crystal & space group & case & measured & theory & remark & result \\
\hline
Hf$_2$ZrGa$_3$Al$_6$ & Fmmm, orthorhombic & at 2 GPa & - & GGA-PBEsol & - & cell volume per atom 16.7 Å³ per atom \\
Sn$_5$Se$_6$(10$\bar{1}$) slab & C2/m, monoclinic & terminated by Sn$_5$Se$_6$ over Sn$_5$Se$_6$ & - & r2SCAN+rVV10 & - & electron work function 4.67 eV \\
Y$_3$Zr$_4$ & P6$_3$/m, hexagonal & - & - & r²SCAN & - & enthalpy of formation 0.10 eV atom⁻¹ \\
Na$_2$ScInI$_4$Br$_2$ & P$\bar{1}$, triclinic & - & - & r²SCAN & - & lowest zone-center optical phonon frequency (negative if imaginary) 30.61 cm^-1; average ε$_∞$ 4.234; n$_{avg}$ (long-wavelength limit, mean over directions) 2.058 \\
amorphous SnInMgO$_x$ (Sn:In:Mg = 52:24:24) & - & - & - & r2SCAN+rVV10 & a learned potential made the glass & mass density 6.065 g cm⁻³; Young's modulus (Y) 121.806 GPa; ⟨CN_cation⟩ 5.637; mean bond length ⟨d⟩ 2.084 Å; formation energy per atom -1.972 eV atom⁻¹ \\
WMoRhCu & Pmmm, orthorhombic & - & - & HSE06 & - & DOS within ~0.2 eV of E$_F$ 0.725 states/eV per atom; ⟨v$_F$⟩ 4.626 10⁵ m/s; G$_{VRH}$ 92.20 GPa; polycrystalline Young's modulus (Hill) 248.2 GPa; ν$_H$ 0.346; speed of sound (longitudinal, polycrystalline) 5.444 km s⁻¹ \\
Pbcn W2C(101) on Pbam Pb3O4(110) & - & - & - & r2SCAN+rVV10 & this method failed a lab check: work of separation & work of separation per unit area 3.58 J/m^2 \\
HfZrCoNi & Amm2, orthorhombic & +2% biaxial strain in the (001) plane, other dimensions held & - & GGA-PBEsol & without LO-TO splitting & ω$_{max}$(Γ) 205 cm^-1 \\
Sr$_2$Au$_3$Ga$_2$ & Cmcm, orthorhombic & - & - & r²SCAN & - & electronic density of states at the Fermi level N(E$_F$) 0.37 per eV per atom \\
HfV$_6$Ge$_6$ & P6/mmm, hexagonal & - & - & r²SCAN & - & stiffness matrix element C$_{11}$ 318 GPa; stiffness matrix element C$_{12}$ 90.2 GPa; stiffness matrix element C$_{13}$ 81.9 GPa; stiffness matrix element C$_{33}$ 331 GPa; stiffness matrix element C$_{44}$ 113 GPa \\
YScF$_6$ & Fm$\bar{3}$m, cubic & hole carriers & - & HSE06 + spin-orbit coupling & - & (PF/τ)_max (300 K) 33 ×10¹⁰ W/(m K² s); (PF/τ)_max (600 K) 42 ×10¹⁰ W/(m K² s); (PF/τ)_max (900 K) 44 ×10¹⁰ W/(m K² s) \\
ordered Mg$_{0.5}$Cd$_{0.5}$Te & P3m1, trigonal & at 300 K & - & r2SCAN+rVV10 & - & a-axis lattice thermal conductivity of a single 100 nm grain 3.1 W/mK; b-axis lattice thermal conductivity of a single 100 nm grain 3.1 W/mK; grain-interior phonon thermal conductivity parallel to c at 100 nm grain size 2.2 W/mK \\
Hf6MoIn5 & Cmmm & - & - & r²SCAN & - & reflectivity at 450 nm 52 %; reflectivity at 550 nm 51 %; reflectivity at 633 nm 53 %; reflectivity at 650 nm 53 % \\
low quartz (silica) & - & As–N defect pair (As$_{\mathrm{Si}}$–N$_{\mathrm{O}}$) & - & HSE06 & the host may rearrange around As_Si–N_O(-2) & binding energy E$_b$ for Fermi energy at the conduction band edge (> 0 is attractive) -0.44 eV \\
Ce$_3$As$_2$N$_2$ & C2/m, monoclinic & - & - & r²SCAN & - & zz component of the As electric-field-gradient tensor in its principal axis system 10.7 ×10²¹ V/m²; electric field gradient asymmetry η at the arsenic nucleus 0.00; magnitude of C$_Q$(As) 80.6 MHz; As NQR frequency ν$_{NQR}$ (highest line) 40.3 MHz; zz component of the N electric-field-gradient tensor in its principal axis system 0.30 ×10²¹ V/m²; electric field gradient asymmetry η at the nitrogen nucleus 0.08 \\
bismuth oxide & P2$_1$/c, monoclinic & hole carriers & - & HSE06 + spin-orbit coupling & - & absolute Seebeck coefficient S(T = 900 K) at doping level N = 1e+18 cm⁻³ 726 μV/K; absolute Seebeck coefficient S(T = 900 K) at doping level N = 1e+19 cm⁻³ 527 μV/K; absolute Seebeck coefficient S(T = 900 K) at doping level N = 1e+20 cm⁻³ 329 μV/K; absolute Seebeck coefficient S(T = 900 K) at doping level N = 1e+21 cm⁻³ 132 μV/K \\
sodium metasilicate & Cmc2$_1$, orthorhombic & - & volume 12.58 Å³/atom (diffraction) & MACE-MPA-0 (machine-learned potential) & - & cell volume per atom 13.4 Å³ per atom \\
Ac$_3$Tc$_2$O$_{10}$ & C2/m, monoclinic & - & - & r²SCAN & - & electron m* (∥ b) 1.8 m0; effective electron mass in the a direction 2.8 m0; effective electron mass along c* 11 m0 \\
PtCu$_2$Au & P4/mmm, tetragonal & - & - & r²SCAN & - & nearest-neighbour Cu–Au distance 2.66 Å; nearest-neighbour Pt–Cu distance 2.66 Å \\
amorphous Sn67Zn26W7 oxide & - & - & - & r2SCAN+rVV10 & a learned potential made the glass & specific heat capacity in the harmonic approximation at 100 K 0.167 J g⁻¹ K⁻¹; specific heat capacity in the harmonic approximation at 150 K 0.246 J g⁻¹ K⁻¹; specific heat capacity in the harmonic approximation at 200 K 0.306 J g⁻¹ K⁻¹; specific heat capacity in the harmonic approximation at 250 K 0.351 J g⁻¹ K⁻¹; specific heat capacity in the harmonic approximation at room temperature 0.384 J g⁻¹ K⁻¹; specific heat capacity in the harmonic approximation at 400 K 0.427 J g⁻¹ K⁻¹ \\
polar orthorhombic zirconia & - & Gd incorporated on the Zr sublattice & - & HSE06 & 4f levels left out & (+1/−1) transition level above the valence band 0.81 eV; (+1/−1) transition level below the conduction band 4.70 eV \\
NbRh & P4/mmm, tetragonal & - & - & r²SCAN & - & unscreened Drude plasma frequency ħω_p 7.70 eV; lowest plasmon frequency 9.88 eV; opaque-surface solar absorptance α$_{sol}$ 33 %; daylight transmittance of a 10 nm film 12 %; spectral width of the indefinite-permittivity range 0.00 eV; mean imaginary part of the interband dielectric function from 800 to 2500 nm 24 \\
La$_3$YS$_6$ & R$\bar{3}$, rhombohedral & at 300 K & - & r2SCAN+rVV10 & - & lattice thermal conductivity 3.7 W/mK; isotopically pure lattice thermal conductivity 3.7 W/mK; lattice thermal conductivity κ$_L$ for 100 nm grains 2.1 W/mK; lattice heat diffusivity 2.7 mm²/s; heat capacity at constant volume (C$_v$) 1.34 MJ/(m³ K); heat-capacity-weighted relative anharmonic linewidth (% of phonon frequency) 1.4 \\
Sr$_2$InO$_4$ & I4/mmm, tetragonal & - & - & SevenNet-0 (machine-learned potential) & - & G$_{VRH}$ 43.18 GPa; polycrystalline Young's modulus (Hill) 113.6 GPa; C$_{11}$ 169.9 GPa; C$_{12}$ 56.61 GPa; C$_{13}$ 68.41 GPa; C$_{33}$ 205.2 GPa \\